Simulation summary

tetragonal niobium tungsten chromium nitride NbWCr2N2(100) surface (P4/nmm, no. 129), thickness t = 7.5 Å; DFT-PBE (remark: doubtful); theoretical band gap E_g: 0.00 eV
orthorhombic potassium trisulfide (K2S3) (Cmc2_1, no. 36), gap: G0W0; the Bethe-Salpeter equation (on r2SCAN's bands); lowest singlet exciton binding energy from the Bethe–Salpeter equation: 0.847 eV; offset of the lowest optically bright exciton above S_1: 718 meV; energy of the lowest singlet exciton relative to the lowest triplet: 445.5 meV
PbCl2, sheet, two layers, parallel, Cl over Pb; HSE06@PBE; electron affinity (EA): 3.99 eV
rhombohedral manganese sesquioxide (Mn2O3) (R-3, no. 148); DFT-HSE06; theoretical direct gap E_g^dir: 2.55 eV; D_calc: 5.15 g/cm3; vs experimental value: Mn2O3 (phase not stated): density = 5 g/cm³; Mn2O3 (ζ, perovskite, P-1): band gap = 0.45 eV (direct)
tetragonal lithium nickel manganese oxide Li3Ni4MnO8 (I4/mmm, no. 139); DFT-r2SCAN; largest atomic magnetic moment: 2.51 μB; saturation magnetization: 0.00 T; abs(P(E_F)): 0.0 %; energetic preference for ferromagnetism over the lowest-lying alternative ordering: -61 meV per magnetic atom
orthorhombic potassium bismuth titanium oxide KBiTi2O6 (Amm2, no. 38); DFT-r2SCAN; volume: 12.3 Å^3/atom
magnesia (MgO); DFT-PBEsol; volume: 9.3 Å^3/atom; vs experimental value: volume = 9.35 Å³/atom (300 K, diffraction)
orthorhombic sodium gallium bromide NaGa4Br5 (Cmcm, no. 63); DFT-HSE06; theoretical direct gap E_g^dir: 2.16 eV